DFT results

At the DFT-r2SCAN level, RhInBi (F-43m) shows a G of 28.8 GPa, a Young's modulus (Y) of 78.8 GPa, a Poisson's ratio σ of 0.37, a density of 10.4 g/cc, a bulk modulus B of 99.3 GPa and an A^U of 0.14.
According to DFT-r2SCAN, double perovskite La2MgSnO6 has a G of 77.7 GPa, a Young's modulus (Y) of 198 GPa, a Poisson's ratio σ of 0.28, a density of 6.61 g/cc, a bulk modulus B of 147 GPa and an A^U of 0.11.
At the DFT-r2SCAN level, ScZr2Cu3Al3 (Amm2) shows a G of 69.8 GPa, a Young's modulus (Y) of 176 GPa, a Poisson's ratio σ of 0.26, a density of 5.58 g/cc, a bulk modulus B of 123 GPa and an A^U of 0.78.
At the r2SCAN+rVV10 level, Na2CaCeSe4 (P2/m) shows a G of 23.5 GPa, a Young's modulus (Y) of 58.7 GPa, a Poisson's ratio σ of 0.25, a density of 4.34 g/cc, a bulk modulus B of 38.1 GPa and an A^U of 0.42.
At the DFT-r2SCAN level, Fe2Ru3Ga (P-3m1) shows a G of 113 GPa and a Young's modulus (Y) of 292 GPa.
At the DFT-r2SCAN level, La2PdN (Cmcm) shows a G of 35.3 GPa, a Young's modulus (Y) of 93.1 GPa, a Poisson's ratio σ of 0.32, a density of 7.54 g/cc, a bulk modulus B of 84.8 GPa and an A^U of 0.16.
According to DFT-r2SCAN, Cs2LuYSi2S8 (P2_1) has a G of 14 GPa and a Young's modulus (Y) of 36 GPa.
At the DFT-r2SCAN level, V3WRe (I4mm) shows a G of 98 GPa and a Young's modulus (Y) of 262 GPa.
At the DFT-r2SCAN level, ScNiAs (F-43m) shows a G of 75.5 GPa, a Young's modulus (Y) of 189 GPa, a Poisson's ratio σ of 0.25, a density of 6.10 g/cc, a bulk modulus B of 127 GPa and an A^U of 0.01.
According to DFT-r2SCAN, Ti5Mn2Pd3 (R-3m) has a G of 14 GPa and a Young's modulus (Y) of 40 GPa.
At the DFT-r2SCAN level, TiPd2 (Immm) shows a G of 55.2 GPa, a Young's modulus (Y) of 150 GPa, a Poisson's ratio σ of 0.36, a density of 9.51 g/cc, a bulk modulus B of 176 GPa and an A^U of 2.0.
At the r2SCAN+rVV10 level, CuC2O2N4H (P2_12_12_1) shows a G of 10 GPa and a Young's modulus (Y) of 26 GPa.
According to DFT-r2SCAN, Sc3N (R3m) has a G of 57 GPa and a Young's modulus (Y) of 141 GPa.
According to r2SCAN+U, Sr3Co2TiO9 (C2) has a G of 82.9 GPa, a Young's modulus (Y) of 206 GPa, a Poisson's ratio σ of 0.24, a density of 5.46 g/cc, a bulk modulus B of 134 GPa and an A^U of 0.15.
At the r2SCAN+rVV10 level, Cs2AgIn3Te6 (C2/c) shows a G of 7 GPa and a Young's modulus (Y) of 20 GPa.
At the r2SCAN+U+rVV10 level, CuNiF2 (R-3m) shows a G of 11.3 GPa, a Young's modulus (Y) of 30.5 GPa, a Poisson's ratio σ of 0.35, a density of 4.80 g/cc, a bulk modulus B of 26.1 GPa and an A^U of 16.
At the DFT-r2SCAN level, Y2RhIrZn (Imm2) shows a G of 39.8 GPa, a Young's modulus (Y) of 108 GPa, a Poisson's ratio σ of 0.35, a density of 9.01 g/cc, a bulk modulus B of 121 GPa and an A^U of 0.70.
According to DFT-r2SCAN, CsBF4 (Pnma) has a G of 6.5 GPa, a Young's modulus (Y) of 17.2 GPa, a Poisson's ratio σ of 0.33, a density of 3.44 g/cc, a bulk modulus B of 16.1 GPa and an A^U of 0.77. Experiment gives CsBF4 (Pnma) a density of 3.305 g/cm³ (barite type).
According to DFT-r2SCAN, Mg2In3 (R-3m) has a G of 15.9 GPa, a Young's modulus (Y) of 42.7 GPa, a Poisson's ratio σ of 0.34, a density of 5.47 g/cc, a bulk modulus B of 44.5 GPa and an A^U of 0.68.
According to r2SCAN+rVV10, SrTeS3 (Pna21) has a G of 14 GPa and a Young's modulus (Y) of 37 GPa.
According to DFT-r2SCAN, Sc2O3 (R-3c) has a G of 89 GPa and a Young's modulus (Y) of 231 GPa. Measurements on Sc2O3 (Ia-3) find a shear modulus of 90.52 GPa (sonic resonance) and a Young's modulus of 225 GPa (ceramic).
At the DFT-r2SCAN level, NaSrZrSbO6 (F-43m) shows a G of 103 GPa and a Young's modulus (Y) of 257 GPa.
According to r2SCAN+rVV10, Ba3Sn2S7 (P21/c) has a G of 16.0 GPa, a Young's modulus (Y) of 41.5 GPa, a Poisson's ratio σ of 0.30, a density of 4.20 g/cc, a bulk modulus B of 33.6 GPa and an A^U of 0.39. Measurements on it find a density of 4.12 g/cm³ (monoclinic, directly measured density).
At the DFT-r2SCAN level, AgZn3 (P-6m2) shows a G of 38 GPa and a Young's modulus (Y) of 100 GPa.